DFT results

At the DFT (r2SCAN) level, FeCoSr₃O₇ (No. 107) (remark: the magnetic order is undecided) shows a maximum magnetic moment on an individual atom of 2.90 μ_B, a magnetization of 0.47 T, a magnitude of the spin polarisation P at the Fermi energy of 38 % and an E(lowest non-FM order) − E(FM) of 1 meV per magnetic atom.
According to r2SCAN+U, V₂MgO₄ (No. 74) has a maximum magnetic moment on an individual atom of 1.50 μ_B, a magnetization of 0.00 T and an E(lowest non-FM order) − E(FM) of -8 meV per magnetic atom. Measurements on V2MgO4 (tetragonally distorted spinel, I-4m2) find an ordered moment of 0.47 μB (for V, neutron diffraction).
According to r2SCAN+U, FeMnNaF₆ (No. 150) has a maximum magnetic moment on an individual atom of 4.22 μ_B, a magnetization of 0.00 T and an E(lowest non-FM order) − E(FM) of -38 meV per magnetic atom. When FeMnNaF6 (P321) is measured, the ordered moment is 4.7 μB (for Mn, 2 K, neutron powder diffraction).
At the DFT (r2SCAN) level, BiAuGd (No. 216) shows a maximum magnetic moment on an individual atom of 7.07 μ_B, a magnetization of 0.00 T, a magnitude of the spin polarisation P at the Fermi energy of 0.0 % and an E(lowest non-FM order) − E(FM) of -15 meV per magnetic atom.
According to r2SCAN+rVV10, CrCl₂ (No. 58) has a maximum magnetic moment on an individual atom of 3.39 μ_B, a magnetization of 0.00 T and an E(lowest non-FM order) − E(FM) of -12 meV per magnetic atom. When CrCl2 (Pnnm) is measured, the ordered moment is 3.86 μB (distorted rutile, for Cr).
At the DFT (r2SCAN) level, Mn3AgAu (I4mm) shows a maximum magnetic moment on an individual atom of 4.13 μ_B, a magnetization of 0.00 T, a magnitude of the spin polarisation P at the Fermi energy of 0.0 % and an E(lowest non-FM order) − E(FM) of -256 meV per magnetic atom.
At the r2SCAN+U level, HfCoLu₂O₆ (No. 14) shows a maximum magnetic moment on an individual atom of 2.60 μ_B, a magnetization of 0.00 T and an E(lowest non-FM order) − E(FM) of -2 meV per magnetic atom.
At the r2SCAN+U level, CrNiLiO₃ (No. 12) shows a maximum magnetic moment on an individual atom of 2.45 μ_B, a magnetization of 0.00 T and an E(lowest non-FM order) − E(FM) of -27 meV per magnetic atom.
According to DFT (r2SCAN), RbCu2F7 (P2/c) has a maximum magnetic moment on an individual atom of 1.12 μ_B, a magnetization of 0.00 T and an E(lowest non-FM order) − E(FM) of -177 meV per magnetic atom.
According to PBE+U, VO (No. 225) has a maximum magnetic moment on an individual atom of 2.19 μ_B, a magnetization of 0.00 T and an E(lowest non-FM order) − E(FM) of -280 meV per magnetic atom.
At the r2SCAN+rVV10 level, CrVO5 (Pmn21) shows a maximum magnetic moment on an individual atom of 0.72 μ_B, a magnetization of 0.00 T and an E(lowest non-FM order) − E(FM) of -2.8 meV per magnetic atom.
At the r2SCAN+rVV10 level, NiMnSi (No. 189) (remark: the magnetic order is undecided) shows a maximum magnetic moment on an individual atom of 3.27 μ_B, a magnetization of 1.06 T, a magnitude of the spin polarisation P at the Fermi energy of 18 % and an E(lowest non-FM order) − E(FM) of 3 meV per magnetic atom. Experiment gives NiMnSi (orthorhombic Co2P type, Pnma) a saturation moment per atom of 0.837 μB (powder, Faraday method).
According to DFT (r2SCAN), Rb3Mn4CuP4 (Amm2) has a maximum magnetic moment on an individual atom of 3.94 μ_B, a magnetization of 0.00 T and an E(lowest non-FM order) − E(FM) of -428 meV per magnetic atom.
At the rev-vdW-DF2 level, Ti₂LiCl₆ (No. 162) (remark: the magnetic order is undecided) shows a maximum magnetic moment on an individual atom of 1.11 μ_B, a magnetization of 0.19 T and an E(lowest non-FM order) − E(FM) of 1 meV per magnetic atom.
At the r2SCAN+U level, CoTl₃F₆ (No. 12) shows a maximum magnetic moment on an individual atom of 3.10 μ_B, a magnetization of 0.00 T and an E(lowest non-FM order) − E(FM) of -4 meV per magnetic atom.
According to r2SCAN+U+rVV10, MnAsO₄·H₂O (No. 15) has a maximum magnetic moment on an individual atom of 3.33 μ_B, a magnetization of 0.00 T and an E(lowest non-FM order) − E(FM) of -6 meV per magnetic atom.